DFT results

Compound, Space group, System, lab value, Theory, Remark, Result
V2Ni2PtPd, "Pmm2, orthorhombic", -, -, RPA@r2SCAN, -, formation energy -0.36 eV atom⁻¹
Si0.6Ta0.4O1.89N0.21/gallium nitride insulator-semiconductor interface, -, -, -, r2SCAN with hybrid band edges, a learned potential made the glass; this method failed a lab check: barrier for electrons, ΔE_c (Si0.6Ta0.4O1.89N0.21 relative to GaN) 2.047 eV
Ni9ZnSn2, "P4/mmm, tetragonal", -, -, PBEsol, -, formation energy -0.19 eV atom⁻¹
CaY2HfTe6, C2/m, -, -, r2SCAN+rVV10, -, volumetric mass density 5.72 g/cc; ΔE vs. competing phases 49 meV per atom; cohesive energy of the solid 4.73 eV atom⁻¹
ScRu2P2, "I4/mmm, tetragonal", -, -, HSE06, -, mean atomic volume 14.5 Å³/atom
CsHgSnS3, "C2/m, monoclinic", -, -, r2SCAN+rVV10, -, nearest-neighbour bond length d(Sn–S) 2.34 Å; nearest-neighbour bond length d(Hg–S) 2.36 Å; nearest-neighbour bond length d(Cs–S) 3.44 Å
ZrSiAs, "Pnma, orthorhombic", -, -, r2SCAN, elastically unstable, single-crystal elastic constant C11 221 GPa; single-crystal elastic constant C12 61.8 GPa; single-crystal elastic constant C13 67.2 GPa; single-crystal elastic constant C22 233 GPa; single-crystal elastic constant C23 71.4 GPa; single-crystal elastic constant C33 257 GPa
C19H14N2O4, "P-1, triclinic", -, -, r2SCAN+rVV10, -, mean atomic volume 8.9 Å³/atom
La4N2Se3, "C2/c, monoclinic", "La-site Zr, Wyckoff site 8f, x = 0.16, y = 0.42, z = 0.57, optimal growth conditions for forming this defect", -, r2SCAN+rVV10 with HSE06 band edges, further charges may be stable, E_form (E_F at midgap) 0.58 eV
TiNiPtIn, "F-43m, cubic", -, -, r2SCAN, -, theoretical E_g 0.00 eV
C40 NbGe2, -, -, "density 8.2 g/cm³ (CrSi2 type, x-ray density)", r2SCAN, -, volumetric mass density 8.15 g/cc; ΔE vs. competing phases -33 meV per atom; cohesive energy of the solid 5.06 eV atom⁻¹; N(E_F) 0.47 per eV per atom
(21-31) Li(O2)4 surface, "R-3m, rhombohedral", half a plane of O termination above half a plane of O and 2 O, -, r2SCAN+rVV10, -, workfunction 4.82 eV
Cu2Fe3Ti(PO4)6, "P1, triclinic", -, -, r2SCAN+U, -, mean atomic volume 11.9 Å³/atom
Sr2Ag3RuO6, "C2/m, monoclinic", -, -, HSE06, -, high-frequency relative permittivity 5.04; RI 2.24; birefringence Δn 0.221; optical reflectivity at photon energies below E_g 0.147; electronic polarizability volume 27.2 Å³ per formula unit
orthorhombic LaScO3, "Pnma, orthorhombic", temperature: 300, -, HSE06, -, "κ_L along c at 300 K (HSE06, phonon BTE) 5.66 W/(m·K)"
Co2B, I4/mcm, -, "ordered moment 0.8 μB (tetragonal CuAl2-type, for Co)", revTPSS, -, average DOS within approximately ±0.4 eV of the Fermi level 0.900 states/eV per atom; spin polarisation in the vicinity of the Fermi level -52.94 %; maximum atom-resolved spin moment 1.174 μB
Ca3Ga4O9, Cmm2, -, -, r2SCAN, -, shear modulus 43.8 GPa; modulus of elasticity in tension 115 GPa; Poisson's ratio 0.31; volumetric mass density 4.24 g/cc; hydrostatic bulk modulus 103 GPa; universal anisotropy 0.30
TaV2MoO6, "R3, rhombohedral", -, -, PBEsol+SOC, doubtful, magnetization M 0.30 μB per atom
SbTe2, "Cmce, orthorhombic", -, -, r2SCAN+rVV10, -, Drude plasma energy ħΩ_p 5.07 eV; rms Fermi velocity ⟨v_F²⟩^(1/2) 7.96 ×10⁵ m/s; λ × ρ_0 16.1 ×10⁻¹⁶ Ω m²; minimum plasma energy ħω_p 2.81 eV; ħω_p (max) 6.02 eV; resistivity scaling figure of merit ρλ for the best axis 12.3 ×10⁻¹⁶ Ω m²
ordered Cd0.25Hg0.25Zn0.5Se, "P-42m, tetragonal", -, -, vdW-DF-cx, -, theoretical E_g 0.41 eV
PtGe2S, "P2_1/c, monoclinic", -, -, r2SCAN, -, mean atomic volume 19.2 Å³/atom
zinc-blende AlAs, F-43m, +3.6% shear strain between [001] and [110], -, PBEsol, -, energy relative to the unstrained structure 4.765 meV per atom; stress in shear 1.851 GPa
TaNiTe2, "Pmna, orthorhombic", -, -, r2SCAN+rVV10, -, reflectance (λ = 450 nm) 39 %; reflectance (λ = 550 nm) 42 %; reflectance (λ = 633 nm) 41 %; reflectance (λ = 650 nm) 41 %
Y6Rh2Bi, Immm, -, -, r2SCAN, -, magnetization M 0.05 μB per atom